crystal  space group  method  volume in a learned potential, at its own relaxed structure [Å³ per atom]  formation energy in a learned potential, at its own relaxed structures [eV per atom]  energy above rivals in a learned potential, at its own relaxed structures [meV per atom]  lab value
Cu4Hg2Cd5S9  C2  the learned potential PET-MAD, at its own relaxed structure and not DFT's  22.20  -0.488  32  -
NdSn4Sb4 (neodymium tin antimonide)  P-3m1, #164  the learned potential PET-OMat, at its own relaxed structure and not DFT's  31.34  -0.242  31  -
Na2PdP (sodium palladium phosphide)  P63/mmc, #194  the learned potential PET-MAD, at its own relaxed structure and not DFT's  18.70  -0.470  56  -
LiMgSn  Cmcm  the learned potential PET-MAD, at its own relaxed structure and not DFT's  21.78  -0.265  91  -
FePdTe (iron palladium telluride)  P4/nmm, #129  the learned potential PET-OMATPES, at its own relaxed structure and not DFT's  19.01  -0.003  254  -
Ti2Co3Si (titanium cobalt silicide)  P63/mmc, #194  the learned potential PET-OMATPES, at its own relaxed structure and not DFT's  12.06  -0.510  98  -
NiIn2GaO6 (nickel indium gallium oxide)  P-6m2, #187  the learned potential PET-OMATPES, at its own relaxed structure and not DFT's  11.34  -1.652  45  -
ThIrBe  P-62m  the learned potential PET-MAD, at its own relaxed structure and not DFT's  19.26  -0.641  130  -
CsMnVO4 (cesium manganese vanadium oxide)  R-3m, #166  the learned potential PET-OMATPES, at its own relaxed structure and not DFT's  19.64  -2.384  -20  -
TlCuRh2Se4 (thallium copper rhodium selenide)  R3m, #160  the learned potential PET-MAD, at its own relaxed structure and not DFT's  20.85  -0.437  30  -
V4N5  I4/m  the learned potential PET-OMATPES, at its own relaxed structure and not DFT's  9.05  -1.098  79  -
ThTc2Ge2 (thorium technetium germanide)  I4/mmm, #139  the learned potential PET-MAD, at its own relaxed structure and not DFT's  18.69  -0.465  75  -
FeBe2H6  P42/mnm  the learned potential PET-OMATPES, at its own relaxed structure and not DFT's  5.76  0.110  186  -
U2MnC2  I4/mmm  the learned potential PET-OMATPES, at its own relaxed structure and not DFT's  15.72  -0.269  -14  -
BGaLi2O4  I-4, #82  the learned potential PET-MAD, at its own relaxed structure and not DFT's  8.88  -2.369  29  -
F2O6P2Th  P21/c, #14  the learned potential PET-MAD, at its own relaxed structure and not DFT's  14.30  -3.071  36  -
Li3CrF6  R-3  the learned potential PET-OMATPES, at its own relaxed structure and not DFT's  10.02  -3.192  5  -
Hf4Ti2C (hafnium titanium carbide)  P-3m1, #164  the learned potential PET-MAD, at its own relaxed structure and not DFT's  18.38  -0.310  21  -
intermetallic LaAu3Sn4  P4/mmm, #123  the learned potential PET-MAD, at its own relaxed structure and not DFT's  24.69  -0.347  84  -
LiRu3Si2 (lithium ruthenium silicide)  I4/mmm, #139  the learned potential PET-MAD, at its own relaxed structure and not DFT's  12.13  -0.486  -16  -
Rb2Fe3B2O8  P321  the learned potential PET-OMATPES, at its own relaxed structure and not DFT's  13.99  -1.956  62  -
YTh7C2 (yttrium thorium carbide)  R-3m, #166  the learned potential PET-MAD, at its own relaxed structure and not DFT's  27.12  -0.163  59  -
LiB3 (lithium boride)  I-4m2, #119  the learned potential PET-MAD, at its own relaxed structure and not DFT's  7.73  -0.206  59  -
MgNaO4Sb  Pmma, #51  the learned potential PET-MAD, at its own relaxed structure and not DFT's  13.14  -2.083  44  -
Mg2Ga2N (magnesium gallium nitride)  P-3m1, #164  the learned potential PET-MAD, at its own relaxed structure and not DFT's  16.75  -0.393  120  -
Li2Ba3Bi4I2 (lithium barium bismuth iodide)  I4/mmm, #139  the learned potential PET-MAD, at its own relaxed structure and not DFT's  35.32  -1.129  64  -
K3Zn2GaSb3 (potassium zinc gallium antimonide)  P-62m, #189  the learned potential PET-MAD, at its own relaxed structure and not DFT's  31.71  -0.466  56  -
K2NiAs2 (potassium nickel arsenide)  Cmcm, #63  the learned potential PET-OMATPES, at its own relaxed structure and not DFT's  25.32  -0.398  171  volume 26.32 Å³/atom (diffraction)
gadolinium oxide fluoride  Cm, #8  the learned potential PET-OMATPES, at its own relaxed structure and not DFT's  19.81  -3.947  176  GdOF (R-3m): formation enthalpy -1201 kJ/mol (powder, 298 K, oxide melt drop solution calorimetry)
intermetallic Li2Ti3Ag5  P4/nmm, #129  the learned potential PET-MAD, at its own relaxed structure and not DFT's  17.17  -0.069  35  -
Au2InGa2  I4/mmm  the learned potential PET-MAD, at its own relaxed structure and not DFT's  19.58  -0.137  119  -
Cd2InNbF6 (cadmium indium niobium fluoride)  R3, #146  the learned potential PET-MAD, at its own relaxed structure and not DFT's  17.93  -2.336  59  -